Crystal & Space group & System & Method & Remark & Result & observed \\
\hline
cubic TmAg2Zn & Fm-3m & - & r2SCAN & 4f moments left out & magnetization M 0.00 μB/atom & - \\
CsGaF4 & P4/mmm & - & r2SCAN & - & formation energy from the elements -3.02 eV per atom & - \\
tetragonal Ti$_2$Ru & I4/mmm & - & r2SCAN & - & D$_{calc}$ 7.18 g/cm³; cohesion energy 5.78 eV per atom; electronic density of states at the Fermi level N(E$_F$) 0.94 per eV per atom & - \\
tetragonal Ti$_3$HfCN$_3$ & P4mm & - & PBEsol & - & bulk modulus K 275 GPa & - \\
Ruddlesden-Popper Sr$_2$ZrO$_4$ & - & biaxially strained by -1.5% in the (001) plane & GLLB-SC & - & hole effective mass (harmonic mean over directions) 1.851 m_e & - \\
orthorhombic Ce$_3$Co$_2$Ge$_7$ & Cmmm & - & r2SCAN & - & D$_{calc}$ 7.70 g/cm³; cohesion energy 4.65 eV per atom; electronic density of states at the Fermi level N(E$_F$) 0.844 per eV per atom & - \\
monoclinic ordered Hf$_{0.5}$Zr$_{0.5}$Se$_2$ & P2$_1$/m & 2D sheet, thickness 1 layer & LDA & - & energy of cleavage 0.32 J/m² & - \\
MoSSe & P-3m1 & sheet, 5 layers & PBE+D3(BJ) & - & energy of cleavage 0.57 J/m² & - \\
monoclinic CoTeBr & C2/m & - & r2SCAN+rVV10 & - & D$_{calc}$ 6.36 g/cm³; formation energy with respect to competing phases 102 meV atom⁻¹; cohesion energy 3.30 eV per atom & - \\
TbCuZn & Imm2 & - & PBE & - & volume 19.1 Å^3/atom & - \\
monoclinic Na$_2$Bi$_2$Al$_3$F$_{17}$ & C2/m & - & r2SCAN & - & formation energy from the elements -3.28 eV per atom & - \\
trigonal Zn$_2$Sn$_4$As$_5$ & P-3m1 & - & r2SCAN+rVV10 & - & formation energy from the elements -0.10 eV per atom & - \\
AgAlP2Se6 & C2 & - & r2SCAN+D4 & - & magnetization M 0.00 μB/atom & - \\
delafossite copper aluminum dioxide & R-3m & biaxially strained by -0.5% in the (0001) plane & rigid-ion Morse (force field) & - & lowest zone-centre optic mode frequency (negative when imaginary) -84.52 cm^-1 & - \\
cubic Ba$_2$BiFeO$_6$ & Fm-3m & - & r2SCAN+U & - & magnetization M 0.00 μB/atom & - \\
tetragonal Zr$_2$Ni & I4/mcm & external pressure of 3 GPa & PBEsol & - & calculated bandgap 0.00 eV & Zr2Ni (I4/mcm) at ambient pressure: band gap = 0 eV (a metal, no gap) \\
hexagonal diamond elemental silicon & - & - & PET-OMAD-S (machine-learned potential) & - & average lattice thermal conductivity at room temperature 92.81 W/m-K; phonon thermal conductivity perpendicular to the c-axis at room temperature 96.25 W/m-K; κ$_{ph}$ ∥ c at room temperature 85.93 W/m-K; direction-averaged lattice contribution to the thermal conductivity at room temperature with every element isotopically pure 97.18 W/m-K & Si (Fd-3m): thermal conductivity = 150 W/(m K) (bulk), thermal conductivity = 156 W/(m K) (300 K, handbook value); Si (diamond cubic, Fd-3m): thermal conductivity = 150 W/(m K) (300 K) \\
RaSrSi & Pnma & gap: own, wavelength: 589, thickness: 500 & r2SCAN with independent particles and LAK's gap, at long wavelengths & - & zero-frequency IPA refractive index n(0) 3.89; static birefringence Δn (IPA) 0.211 & - \\
rhombohedral dilanthanum tritelluride (La$_2$Te$_3$) & R-3c & - & r2SCAN+rVV10 & - & D$_{calc}$ 6.39 g/cm³; formation energy with respect to competing phases 78 meV atom⁻¹; cohesion energy 5.00 eV per atom & La2Te3 (I-43d): cohesive energy = 4.76 eV per atom (heats of formation); La2Te3 (Th3P4-defect structure, I-43d): density = 6.6 g/cm³ \\
B2 IrAl & Pm-3m & - & PBEsol & - & lattice constant a 2.989 Å; D$_{calc}$ 13.63 g/cm³; average distance from each atom to its closest neighbor 2.589 Å & a = 2.985 Å (B2), density = 13.709 g/cm³ (X-ray) \\
Hf3MoN4 & P-6m2 & - & PBEsol & without LO-TO splitting & top zone-centre optical mode 635 cm^-1 & - \\
tetragonal Sc$_2$Pt$_2$Ge & P4/mbm & - & r2SCAN & - & D$_{calc}$ 10.11 g/cm³; formation energy with respect to competing phases 174 meV atom⁻¹; cohesion energy 5.70 eV per atom; electronic density of states at the Fermi level N(E$_F$) 0.50 per eV per atom & - \\
orthorhombic BaAgNpN$_3$ & Cmcm & - & r2SCAN & - & calculated bandgap 0.77 eV & - \\
TaSTe & R3m & sheet, 2 layers & rVV10 & - & energy of cleavage 0.48 J/m² & - \\